Calculated properties

* C14 Laves phase TaFe2: r2SCAN+D3 length of lattice vector a 4.841 Å, unit cell dimension c 7.872 Å; vs expt.: a = 4.825, c = 7.875 Å (C14)
* Sc-Co-Zn compound Sc3CoZn2 (space group P4/mmm, no. 123): GGA-PBEsol length of lattice vector a 3.192 Å, unit cell dimension c 9.922 Å, density 5.332 g/cm^3, average distance from each atom to its closest neighbor 2.770 Å
* fcc Sr: revPBE+D3 length of lattice vector a 5.953 Å; vs expt.: a = 6.085 Å (α, cF4)
* ordered Sn1.5Si1.5N4 (space group C2, no. 5): HSE length of lattice vector a 9.690 Å, cell parameter along the b axis 7.006 Å, unit cell dimension c 6.752 Å, density 5.469 g/cm^3, average distance from each atom to its closest neighbor 1.794 Å, angle β between the conventional lattice vectors a and c 133.0 °
* Sr-åkermanite (Sr2MgSi2O7) (space group P-421m): revPBE+D3 length of lattice vector a 8.031 Å, unit cell dimension c 5.185 Å; vs expt.: a = 8.01, c = 5.164 Å (powder X-ray diffraction)
* chalcopyrite CuGaSe2 (space group I-42d, no. 122), Mo-for-Ga substitution, 1 out of 8: r²SCAN length of lattice vector a 5.606 Å, unit cell dimension c 11.16 Å, ⟨d_NN⟩ (dopant site, 4-fold coordination) 2.447 Å, relative change in volume per atom 0.409 %
* Li (space group Im-3m, no. 229): B3LYP length of lattice vector a 3.428 Å; vs expt.: a = 3.5 Å (bcc, 298 K)
* Sn3Pb3Se5Te (space group P3m1, no. 156): r²SCAN length of lattice vector a 4.354 Å, unit cell dimension c 21.34 Å, density 7.111 g/cm^3, average distance from each atom to its closest neighbor 3.048 Å
* BiSnPS6 (space group R3): r2SCAN+D3(BJ) length of lattice vector a 6.252 Å, unit cell dimension c 17.40 Å, density 4.661 g/cm^3, average distance from each atom to its closest neighbor 2.349 Å, shortest S nearest-neighbour distance 2.235 Å, distance from sulfur to the furthest atom in its first coordination sphere 2.282 Å
* LiZnPO4 (space group Cc): B3LYP length of lattice vector a 17.442 Å, cell parameter along the b axis 9.841 Å, unit cell dimension c 17.307 Å, lattice angle β 111.07 °
* ordered PbSn2S0.5Se2.5 (space group P1, no. 1), Bi-for-Se substitution (site 3 of 5), 1 out of 10: GGA-PBEsol length of lattice vector a 4.230 Å, cell parameter along the b axis 7.295 Å, unit cell dimension c 11.24 Å, ⟨d_NN⟩ (dopant site, 6-fold coordination) 3.072 Å, relative change in volume per atom 1.177 %
* ordered Mg0.25Zn0.75S0.25Se0.75 (space group P3m1, no. 156): r²SCAN length of lattice vector a 3.996 Å, unit cell dimension c 13.17 Å, density 4.460 g/cm^3, average distance from each atom to its closest neighbor 2.424 Å